Ti5Ge3 (P63/mcm): theory against experiment

Lattice constant c. Calculations give 5.069 Å with HSE06+D3, 5.176 Å with hybrid DFT (HSE06), 5.17 Å with PBE0, 5.139 Å with AM05, 5.215 Å with DFT (PBE), 5.091 Å with DFT-LDA, 5.2 Å with r2SCAN-L, 5.297 Å with BLYP, 5.198 Å with DFT (r2SCAN), 5.167 Å with MS2, 5.326 Å with vdW-DF2, 5.149 Å with DFT (PBEsol), 5.155 Å with r2SCAN+D3 and 5.262 Å with RPBE. In the lab it is 5.234 Å (Mn5Si3 type (D8_8), X-ray diffraction), 5.223 Å (diffraction) and 5.22 Å (D8_8).

Lattice constant a. Calculations give 7.394 Å with HSE06+D3, 7.584 Å with B3LYP, 7.509 Å with PBE0, 7.516 Å with hybrid DFT (HSE06), 7.513 Å with MS2, 7.509 Å with vdW-DF-cx, 7.584 Å with DFT (PBE), 7.716 Å with vdW-DF2, 7.55 Å with DFT (r2SCAN), 7.609 Å with LAK, 7.532 Å with vdW-DF3-opt2, 7.499 Å with DFT (PBEsol), 7.51 Å with OFR2 and 7.431 Å with DFT-LDA. In the lab it is 7.56 Å (D8_8) and 7.54 Å (D8_8).

Band gap. Calculations give 0.00 eV with DFT (PBEsol), 0.00 eV with DFT (PBE), 0.00 eV with DFT (r2SCAN) and 0.00 eV with DFT-LDA. In the lab it is 0 eV (metallic, no gap).

Volume. Calculations give 15.83 Å³/atom with hybrid DFT (HSE06), 15.22 Å³/atom with DFT-LDA, 16.24 Å³/atom with DFT (PBE), 16.27 Å³/atom with SevenNet-0 (machine-learned potential), 16.3 Å³/atom with B3LYP, 16.25 Å³/atom with MACE-MPA-0 (machine-learned potential), 16.02 Å³/atom with DFT (r2SCAN), 16.44 Å³/atom with LAK, 16.39 Å³/atom with rVV10, 17.16 Å³/atom with vdW-DF2, 15.78 Å³/atom with PBE0, 15.72 Å³/atom with vdW-DF-cx, 15.66 Å³/atom with DFT (PBEsol) and 15.84 Å³/atom with SCAN. Experiment gives 16.06 Å³/atom (diffraction).

Formation energy. Calculations give -0.548 eV/atom with BLYP, -0.849 eV/atom with HSE06+D3, -0.767 eV/atom with DFT (PBEsol), -0.726 eV/atom with optB86b-vdW, -0.658 eV/atom with BEEF-vdW, -0.614 eV/atom with rVV10, -0.712 eV/atom with rev-vdW-DF2, -0.78 eV/atom with SCAN, -0.759 eV/atom with PET-MAD (a learned potential that was trained on r2SCAN), at its own relaxed structure and not DFT's, -0.755 eV/atom with hybrid DFT (HSE06), -0.699 eV/atom with DFT (PBE), -0.75 eV/atom with DFT (r2SCAN), -0.676 eV/atom with revPBE and -0.776 eV/atom with DFT-LDA. Measurements give -558.4 kJ/mol, or -0.7234 eV/atom (formation enthalpy, powder, 298 K, Knudsen effusion mass spectrometry).

Resistivity at 300 K. Calculations give 57 μΩ cm with DFT (r2SCAN) and 56.16 μΩ cm with phonons alone in r2SCAN, at 300 K. Experiment gives 163.9 μΩ cm (298 K).